Ca<sub>2</sub>TiSnSi<sub>2</sub>O<sub>10</sub> (P-1), Al dopant on a Si site (Al<sub>Si</sub>); DD-RSH-CAM; charge-state transition level (0/-) referenced to the VBM: 2.23 eV; charge-state transition level (0/-) under the CBM: 4.86 eV
Ba2NiPt4Sb3 (P-4m2); r2SCAN meta-GGA; DOS at E<sub>F</sub>: 0.46 per eV per atom
Ta<sub>2</sub>Cu<sub>3</sub>Ge (P6<sub>3</sub>/mmc); r2SCAN meta-GGA; DOS at E<sub>F</sub>: 0.78 per eV per atom
YGaCO (R-3m), -4.5% uniaxial strain along [1-100]; DFT (PBEsol); static relative permittivity: 20.2
laihunite (Fe<sub>3</sub>Si<sub>2</sub>O<sub>8</sub>); r²SCAN+U; volume: 11.0 Å3/atom
HfPd<sub>2</sub>Si<sub>2</sub> (I4/mmm); r2SCAN meta-GGA; partial DOS of Hf 5d states at E<sub>F</sub> per eV and Hf atom: 0.82; partial DOS of Pd 4d states at E<sub>F</sub> per eV and Pd atom: 0.32; partial DOS of Si 3p states at E<sub>F</sub> per eV and Si atom: 0.23
CuScSnS<sub>3</sub> (P2<sub>1</sub>/m); r2SCAN meta-GGA; electron effective mass m*: 0.67 m₀
BaAg<sub>2</sub>ZnGe (Imm2); M11-L; N(E) within ~0.4 eV of E<sub>F</sub>: 0.372 states/eV per atom
MgCd<sub>6</sub>S<sub>3</sub>Se<sub>4</sub> (R3m); PET-OMAD-S (machine-learned potential); volume: 20.9 Å3/atom
Co<sub>2</sub>GeS<sub>4</sub> (I-4); r2SCAN meta-GGA; formation energy from the elements: -0.45 eV atom⁻¹
Nb4NiSi (I422); r2SCAN meta-GGA; mean Bader effective charge Q<sub>B</sub> of Nb: 0.63 e; mean Bader effective charge Q<sub>B</sub> of Ni: -1.24 e; mean Bader effective charge Q<sub>B</sub> of Si: -1.29 e
AgCu<sub>2</sub>SbTe<sub>4</sub> (I-42m); r²SCAN+rVV10; mean Ag Bader volume: 24.8 Å^3; mean Cu Bader volume: 16.9 Å^3; mean Sb Bader volume: 29.7 Å^3; mean Te Bader volume: 36.0 Å^3
CrPt<sub>3</sub> (I4/mmm), up-up-down-down magnetic structure; r2SCAN meta-GGA; N(E) within ~0.4 eV of E<sub>F</sub>: 1.084 states/eV per atom; largest atomic spin magnetic moment: 2.823 μ_B; energy relative to the ferromagnetically initialized state: -66.51 meV per Cr atom; vs observed: CrPt3 (Pm-3m): ordered moment 2.22 μB (for Cr, 300 K, ordered alloy)
FeRh<sub>6</sub>B<sub>3</sub> (Cmc2<sub>1</sub>); r2SCAN meta-GGA; volume: 11.5 Å3/atom
Pd<sub>8</sub>In<sub>2</sub>P (Immm); r2SCAN meta-GGA; ħω_p (intraband, unscreened): 4.44 eV; unscreened plasma energy (minimum over polarisation directions): 3.98 eV; Q<sub>LSP</sub> (−ε′/ε″) at 633 nm: 0.46; solar-weighted absorptance of an optically thick sample: 37 %; visible light transmittance of a 10 nm film: 29 %; width of the photon-energy range with hyperbolic dispersion: 0.00 eV
C<sub>6</sub>H<sub>12</sub>Ga<sub>4</sub>O<sub>18</sub>P<sub>6</sub> (P-1); r²SCAN+rVV10; volume: 10.7 Å3/atom; vs observed: volume 10.91 Å³/atom (diffraction)